crystal; symmetry; case; functional; remark; result; experiment
LiCuP2; C2/m; -; PET-MAD-S 1.6 (machine-learned potential); -; E_form -0.23 eV atom⁻¹; -
Rh6FeIr; P-3m1; -; r2SCAN meta-GGA; -; net spin moment 0.65 μB per atom; -
FeCo; C2/m; -; r2SCAN meta-GGA; -; "average QTAIM charge of Fe 0.17 e; average QTAIM charge of Co -0.17 e"; -
CaIr6Si4; P-6m2; -; r2SCAN meta-GGA; -; "Vzz(Ca) -2.00 ×10²¹ V/m²; EFG asymmetry parameter η at the Ca site 0.00; magnitude of the Ca quadrupole coupling constant 1.97 MHz; highest zero-field quadrupole resonance frequency of the Ca nuclei 0.422 MHz"; -
Rb2Cd2AsBi; P4mm; -; DFT (PBEsol); -; "stiffness matrix element C44 9.04 GPa; VRH Poisson's ratio 0.263; polycrystalline longitudinal elastic wave velocity vl 2.556 km s⁻¹; transverse sound velocity vt of the polycrystalline aggregate 1.449 km s⁻¹; Debye temperature from elastic wave velocities 151.3 K"; -
AgGaS2; R-3m; -; DFT (PBEsol); -; electron band mass 0.31 m_0; -
LiLa2AuO2TeS; Pmm2; 1 + 1 superlattice; vdW-DF2; -; calculated bandgap 0.79 eV; -
Zn5Se4S; P3m1; -; r2SCAN meta-GGA; -; "frequency of the strongest IR mode 211 cm⁻¹; infrared intensity IIR of the strongest IR-active phonon 649 km/mol; total IR intensity 1924 km/mol; maximum polar-mode LO frequency ωLO 330 cm⁻¹"; -
R-3m NaErS2(10-14) on P4mm PbTiO3(100); -; -; r2SCAN+rVV10; -; "work of separation (WoS) 1.69 J m⁻²; shortest interfacial contact distance 2.39 Å; interfacial dipole energy 0.59 eV"; -
ZrCuAl; Imma; -; r2SCAN meta-GGA; -; "magnitude of the Cu quadrupole coupling constant 13.3 MHz; highest zero-field quadrupole resonance frequency of the Cu nuclei 7.03 MHz; Vzz(Al) 1.18 ×10²¹ V/m²; EFG asymmetry parameter η at the Al site 0.06; magnitude of the Al quadrupole coupling constant 4.20 MHz; highest zero-field quadrupole resonance frequency of the Al nuclei 1.26 MHz"; -
CdSe; R3m; -; r2SCAN+rVV10; -; "ratio of bulk modulus to shear modulus 3.81; longitudinal wave velocity 3.61 km s⁻¹; transverse acoustic velocity 1.59 km s⁻¹; average sound velocity 1.80 km s⁻¹; Debye temperature θD 175 K; minimum lattice contribution to the thermal conductivity 0.41 W m⁻¹ K⁻¹"; CdSe (P63mc): longitudinal speed of sound 3.86 km/s (single crystal, 300 K, piezoelectrically active mode), transverse speed of sound 1.54 km/s (300 K), mean speed of sound 1.831 km/s (polycrystal, 295 K, ultrasonic pulse-echo), Debye temperature 180 K
Cs3AgCr2O8; P-3m1; -; r2SCAN shifted to the HSE06 gap; -; "refractive index n (λ → ∞) 1.94; electronic dielectric constant 3.75; optical constant n at 589 nm 2.00; birefringence Δn at long wavelengths 0.003; optical birefringence at 589 nm 0.009; Abbe's number 20"; -
Y2RhCu; Amm2; -; r2SCAN meta-GGA; -; "Vzz(Rh) -4.54 ×10²¹ V/m²; EFG asymmetry parameter η at the Rh site 0.58; Vzz(Cu) -3.69 ×10²¹ V/m²; EFG asymmetry parameter η at the Cu site 0.79; magnitude of the Cu quadrupole coupling constant 19.6 MHz; highest zero-field quadrupole resonance frequency of the Cu nuclei 10.8 MHz"; -
La2GdSb3; P-3m1; -; r2SCAN+rVV10; -; "Gd spin moment magnitude (with SOC) 7.05 μ_B; total spin moment (SOC included) 6.97 μB per formula unit"; -
tetragonal CuGaS2(110) covered by rhombohedral RbHoO2(10-14); -; -; r2SCAN+rVV10 with HSE06 band edges; 4f levels left out; "valence band offset (film relative to the substrate) -0.888 eV; conduction band offset (film relative to the substrate) 1.99 eV"; -
LaBiO3; C2/m; -; r2SCAN meta-GGA; -; average volume per atom 18.7 A^3/atom; -
Cs3RbCu2P2; Pm; -; HSE06 hybrid DFT; -; "calculated lowest direct bandgap 1.69 eV; calculated band-gap energy (incl. SOC) 1.45 eV"; -
bcc As; -; -; r2SCAN meta-GGA; -; "ε1 at 633 nm -44; Im(ε) at 633 nm 38"; -
Hf3NbC2As2; P3m1; -; r2SCAN meta-GGA; -; "unscreened Drude plasma energy 3.37 eV; minimum unscreened plasma energy over polarizations 2.73 eV; lowest-energy plasmon 20.50 eV; solar absorptance of an opaque sample 49 %; luminous transmittance of a 10 nm thick film 31 %; width of the photon-energy range with hyperbolic dispersion 0.00 eV"; -
ordered Ga0.25Al1.75O3; R-3; manganese-on-gallium substitution (Mn_Ga); HSE06 hybrid DFT; -; "transition level ε(0/1+) measured from the VBM 2.56 eV; transition level ε(0/1+) measured down from the CBM 4.90 eV; transition level ε(1−/0) measured from the VBM 3.73 eV; transition level ε(1−/0) measured down from the CBM 3.72 eV; transition level ε(3−/1−) measured from the VBM 7.38 eV; transition level ε(3−/1−) measured down from the CBM 0.07 eV"; -
RbLuS2; R-3m; -; r2SCAN+rVV10; -; "ab-plane effective electron mass 0.45 m_0; electron effective mass along c 0.64 m_0"; -
TaNbCuNi; P4mm; -; rSCAN; -; "DOS within ~0.2 eV of EF 0.574 states/eV per atom; average vF 3.272 10⁵ m/s"; -
Ga5Al2As6Sb; R3m; neutral Ga vacancy (site 4 of 5), 42-atom cell; r2SCAN+D3(BJ); doubtful; cell spin magnetic moment 0.991 μ_B; -
MgCN2; R-3m; -2% uniaxial strain along [0001]; r2SCAN meta-GGA; -; electron band mass 0.96 m_0; -
Sn5Te6; R-3m; -; r2SCAN meta-GGA; -; "Tc (μ* = 0.10) 1.1 K; Tc (μ* = 0.16) 0.37 K"; -
Ba7Bi4O; C2/m; conduction electrons; HSE06 + spin-orbit coupling; -; "S (600 K, doping 1e+18 cm⁻³) -615 μV/K; S (600 K, doping 1e+19 cm⁻³) -419 μV/K; S (600 K, doping 1e+20 cm⁻³) -239 μV/K; S (600 K, doping 1e+21 cm⁻³) -77 μV/K"; -
C8H26Al2N4; P-1; -; rVV10; doubtful: the cell isn't fully relaxed; mh* (harmonic average over directions) 2.876 m_0; -
Li2TlAsI6; R-3; -; DFT (PBEsol); -; calculated bandgap 1.78 eV; -
AgCu2TeSe; P21/m; -; r2SCAN meta-GGA; metallic, and in good metals electrons carry most of the heat; "ratio of bulk modulus to shear modulus 4.36; longitudinal wave velocity 2.77 km s⁻¹; transverse acoustic velocity 1.16 km s⁻¹; average sound velocity 1.31 km s⁻¹; Debye temperature θD 142 K; minimum lattice contribution to the thermal conductivity 0.37 W m⁻¹ K⁻¹"; -
YScPd2; P4/mmm; -; r2SCAN meta-GGA; -; average interband ε₂ between 800 and 2500 nm 11; -
C6H6N2O2Te; P-1; at 0.5 GPa; r2SCAN+D3(BJ); -; mh* (harmonic average over directions) 1.985 m_0; -
Rb4V3F10; I4/mmm; -; r2SCAN+U; -; "energy above the convex hull 0.0 meV atom⁻¹; crystallographic density Dx 4.25 g/cm³"; -